Calculated properties

Q: What does DFT (r2SCAN) give for chalcopyrite copper gallium diselenide (I-42d, tetragonal)?
A: The density is 5.54 g cm⁻³, the energy relative to the most stable decomposition products is -42 meV per atom and the cohesive energy (E$_{coh}$) is 3.52 eV/atom.
Measurements on it find a density of 5.57 g/cm³ (chalcopyrite, 298 K) and a cohesive energy of 3.456 eV per atom (mass spectrometry).

Q: What does r2SCAN+rVV10 give for double perovskite Ba$_2$ScTaO$_6$?
A: The mean atomic volume is 13.8 A^3/atom.

Q: What does anisotropic Eliashberg theory in PBEsol give for H4 Na2 Pd1 (I4/mmm, tetragonal)?
A: The anisotropic Eliashberg T$_c$ is 0.2 K.

Q: What does DFT (r2SCAN) give for CsTaB2O6 (Amm2)?
A: The enthalpy of formation is -2.79 eV/atom.

Q: What does DFT (r2SCAN) give for LuRu2B2 (I4/mmm)?
A: The density is 9.34 g cm⁻³, the cohesive energy (E$_{coh}$) is 6.38 eV/atom and the density of states at the Fermi energy is 0.34 per eV per atom.

Task: estimate the DFT (PBEsol) result for ZnMoO$_4$·H$_2$O (P-1, triclinic).
Answer: mean atomic volume 11.6 A^3/atom

Q: What does DFT (r2SCAN) give for Hf1 N3 Nb1 V1 (I4mm, tetragonal)?
A: The D(E) averaged from about 0.2 eV below to about 0.2 eV above E$_F$ is 0.519 states/eV per atom, the free-carrier plasma energy averaged over all directions is 6.396 eV, the bare in-plane plasma frequency ω$_p$,ab is 7.810 eV, the c-axis Drude plasma frequency is 0.868 eV, the direction-averaged resistivity scaling figure of merit (ρ$_{0λ}$) is 7.263 10⁻¹⁶ Ω m² and the bulk resistivity × MFP, basal plane is 4.872 10⁻¹⁶ Ω m².

Q: What does DFT (r2SCAN) give for Cd1 In1 Ni3 S2 (R-3m, rhombohedral)?
A: The density is 6.89 g cm⁻³, the energy relative to the most stable decomposition products is 28 meV per atom, the cohesive energy (E$_{coh}$) is 3.78 eV/atom and the density of states at the Fermi energy is 0.46 per eV per atom.

Task: estimate the self-consistent phonons (a learned potential corrected by PBEsol, on DFT's structure as the potential relaxed it when warm) result for C14 Laves phase ScTc$_2$ (P6$_3$/mmc, hexagonal) (temperature: 300).
Answer: minimum static SCPH frequency in the superlattice at 300 K with a PBEsol-corrected potential 46 cm-1, lowest static phonon frequency among modes that double the unit cell at 300 K from SCPH using a potential corrected to PBEsol 46 cm-1, lowest optical phonon frequency at Γ in the static limit at 300 K from SCPH with a PBEsol-corrected interatomic potential 97 cm-1, anharmonicity measure σ at 300 K (SCPH, PBEsol-corrected potential) 0.14, volume per atom at 300 K (SCPH, PBEsol-corrected ML potential) 16.53 A^3/atom and lattice vibrational contribution to the free energy at 300 K within SCPH on a PBEsol-corrected potential -15.1 meV per atom

Task: estimate the DFT (r2SCAN) result for Bi2 Cu1 K1 S4 (Cmc2$_1$, orthorhombic).
Answer: density 5.41 g cm⁻³, energy relative to the most stable decomposition products 1 meV per atom and cohesive energy (E$_{coh}$) 3.29 eV/atom

Task: estimate the PET-OMat-S (machine-learned potential) result for GaYN2 (P-4m2).
Answer: minimum optical phonon frequency ω$_{min}$ at the Γ point (imaginary modes negative) 160.7 cm-1, orientation-averaged phonon thermal conductivity at 300 K 22.74 W/m-K, lattice contribution to the thermal conductivity normal to the c axis at 300 K 27.24 W/m-K, lattice thermal conductivity parallel to c (300 K) 13.73 W/m-K and κ$_l$,avg (300 K, no isotope scattering) 22.98 W/m-K

Q: What does r2SCAN+rVV10 give for Au1 I6 K2 Sc1 (P4/mmm, tetragonal)?
A: The mean atomic volume is 39.6 A^3/atom.

Task: estimate the DFT (r2SCAN) result for Ce4 Rh3 (I-43d, cubic).
Answer: density 8.56 g cm⁻³, energy relative to the most stable decomposition products -10 meV per atom, cohesive energy (E$_{coh}$) 5.30 eV/atom and density of states at the Fermi energy 1.89 per eV per atom

Q: What does PBE+D3(BJ) give for KI (Fm-3m) (remark: without LO-TO splitting)?
A: The ω$_{max}$(Γ) is 108 cm-1.
In experiments on KI (Fm-3m), the highest zone-centre phonon is 101 cm⁻¹ (film, far-infrared transmission).

Q: What does DFT (r2SCAN) give for Na6 O1 Te2 (P-3m1, trigonal)?
A: The density is 3.25 g cm⁻³, the energy relative to the most stable decomposition products is 22 meV per atom and the cohesive energy (E$_{coh}$) is 2.72 eV/atom.

Task: estimate the r2SCAN+D4 result for antifluorite rubidium selenide.
Answer: effective mass of electrons 0.33 mₑ

Q: What does DFT (r2SCAN) give for Ag3 Cs2 Rb1 (P-3m1, trigonal)?
A: The mean atomic volume is 52.2 A^3/atom.

Q: What does r2SCAN+rVV10 give for Cl4 Hg5 (C2/m, monoclinic)?
A: The mean atomic volume is 26.6 A^3/atom.

Q: What does hybrid DFT (HSE06) give for Zn2(SeO3)Cl2 (P21/c)?
A: The calculated smallest direct gap is 5.67 eV.

Task: estimate the DFT (PBE) result for Li2Cr3S6 (C2/m).
Answer: density 3.31 g cm⁻³, energy relative to the most stable decomposition products 27 meV per atom, cohesive energy (E$_{coh}$) 3.99 eV/atom and density of states at the Fermi energy 0.25 per eV per atom

Task: estimate the r2SCAN+rVV10 result for Br9 Cs3 Sc2 (P-3m1, trigonal).
Answer: magnetization M 0.00 μ_B/atom

Q: What does r2SCAN+rVV10 give for H6 O6 Pb1 Rb2 (R-3, rhombohedral)?
A: The calculated smallest direct gap is 2.77 eV.

Q: What does DFT (r2SCAN) give for Co1 Ga5 Y1 (P4/mmm, tetragonal)?
A: The enthalpy of formation is -0.45 eV/atom.

Q: What does DFT (PBE) give for Ba1 Sn3 (P6$_3$/mmc, hexagonal)?
A: The mean atomic volume is 32.4 A^3/atom.
Measurements on it find a volume of 30.93 Å³/atom (120 K, diffraction).

Task: estimate the DFT (r2SCAN) result for RuO2 (P42/mnm) (+1.5% biaxial strain in the (001) plane).
Answer: mean atomic volume 10.6 A^3/atom
In experiments on unstrained RuO2 (P42/mnm), the volume is 10.45 Å³/atom (diffraction).

Q: What does hybrid DFT (HSE06) give for F6 In1 Sb1 (R-3, rhombohedral)?
A: The calculated smallest direct gap is 4.25 eV.

Q: What does a switching path (energies and Berry phases in r2SCAN) give for wurtsalt ZnZrN2 (P3m1)?
A: The intrinsic coercive field is 30.7 MV/cm.

Task: estimate the DFT (r2SCAN) result for B2 Sm1 Tc2 (Fddd, orthorhombic) (remark: 4f moments left out).
Answer: maximum atomic magnetic moment μ$_{max}$ 0.36 Bohr magnetons, μ_0M_s 0.16 T, abs(P(E$_F$)) 12 % and magnetic energy difference ΔE = E$_{other}$ − E$_{FM}$ (lowest-energy other order) 10 meV per magnetic atom

Task: estimate the DFT (PBE) result for B10 Sn2 U7 (P-3m1, trigonal).
Answer: magnetization M 0.09 μ_B/atom

Q: What does DFT (PBEsol) give for K2WCl6 (Fm-3m)?
A: The minimum optical phonon frequency ω$_{min}$ at the Γ point (imaginary modes negative) is 27.23 cm-1.

Task: estimate the DFT (r2SCAN) result for Li1 O6 Os2 Rb1 (P6$_3$/mmc, hexagonal).
Answer: calculated smallest direct gap 0.94 eV

Task: estimate the PET-MAD-S 1.6 (machine-learned potential) result for Ag2 Al1 Cu1 (I-4m2, tetragonal).
Answer: polycrystalline shear modulus in the Voigt-Reuss-Hill approximation 22.56 GPa, polycrystalline Young's modulus (Hill) 63.14 GPa, single-crystal elastic constant C11 110.3 GPa, single-crystal elastic constant C12 105.0 GPa, single-crystal elastic constant C13 94.97 GPa and single-crystal elastic constant C33 129.5 GPa